formula, symmetry, case, theory, calculated electronic band gap [eV], experiment
CoRuSi2, No. 4, -, r²SCAN, 0.09, -
PbBi7O8Cl8, No. 99, -, HSE06+D3, 0.71, -
PdGaSn, No. 62, -, r²SCAN, 0.00, -
Zn3InAlSe6, No. 146, -, GW (G₀W₀@HSE06), 2.83, -
Cs2NpTa3O12, No. 166, -, HSE, 2.45, -
InSb2S4Cl, No. 12, on the r2SCAN+rVV10 structure, HISS, 2.51, band gap = 1.8 eV (UV-vis diffuse reflectance)
Rb2Cd2PdCl8, No. 12, -, HSE, 3.39, -
Cs2CoFeS4, Fddd, -, r²SCAN+rVV10, 0.00, -
Sc2GeO5, No. 15, -, HSE, 6.21, -
La2Ni4GaP3, No. 115, -, HSE, 0.00, -
Tl2AgMoCl6, No. 166, -, r²SCAN+U+rVV10, 2.93, -
Zn5TeS2Se2, No. 1, -, HSE, 2.69, -